Computed values

Task: estimate the r2SCAN+rVV10 result for Au3 Cl8 K3 in C2/c, monoclinic.
Answer: formation enthalpy -1.26 eV/atom

Task: estimate the r²SCAN result for Ca1 Li1 N1 in Pnma, orthorhombic.
Answer: distance to the convex hull 0.0 meV per atom, cohesive energy 3.59 eV/atom and density 2.39 g/cm³

Q: What does r²SCAN give for GdMoN3 in C2/c (at 300 K)?
A: The cubic anharmonic force as a percentage of the harmonic force at classical thermal displacements is 13, the percentage share of four-phonon interactions in the scattering of heat-conducting phonons is 7 and the percentage contribution of tunneling to thermal conductivity is 6.

Task: estimate the r²SCAN result for Ca1 Np1 O6 Sr2 in P21/c, monoclinic.
Answer: mean atomic volume 15.1 Å³ per atom

Task: estimate the r2SCAN+U result for V9O22 in P-1.
Answer: mean atomic volume 12.3 Å³ per atom

Task: estimate the HSE06 result for ordered Hg0.5Cd0.5Ge0.5Si0.5P2 in I-4, tetragonal.
Answer: calculated direct band gap 1.78 eV

Q: What does r²SCAN give for SiO2 in Cc (remark: without LO-TO splitting)?
A: The maximum zone-center phonon frequency (no LO-TO splitting) is 1251 cm^-1.
In the lab, SiO2 (rutile (stishovite), P42/mnm) shows a highest zone-centre phonon of 967 cm⁻¹ (Raman scattering).

Task: estimate the r²SCAN result for Rb3Al2(PO4)3 in Cmc21.
Answer: conduction-band effective mass 0.52 mₑ

Q: What does HSE06 + SOC give for electrons in Rb2PbO3 in Cmc21?
A: The thermopower S with 1e+18 carriers/cm³ at 600 K is -491 uV/K, the thermopower S with 1e+19 carriers/cm³ at 600 K is -296 uV/K and the thermopower S with 1e+20 carriers/cm³ at 600 K is -124 uV/K.

Task: estimate the r2SCAN+U+rVV10 shifted to the HSE06 gap result for KNaCo2Br8 in P1.
Answer: long-wavelength index of refraction 2.03, optical dielectric constant 4.10, 589 nm refractive index 2.58, birefringence Δn at long wavelengths 0.028, optical anisotropy Δn (589 nm) 0.402 and photon energy hν at the 1 per micron onset of direct absorption 2.10 eV

Q: What does r2SCAN+rVV10 give for Bi1 La2 Mg1 in P4/mmm, tetragonal?
A: The compression modulus is 46 GPa.

Q: What does HSEsol give for a free-standing 2D crystal of ordered InBr0.5I0.5 (remark: doubtful)?
A: The ionisation energy is 6.17 eV.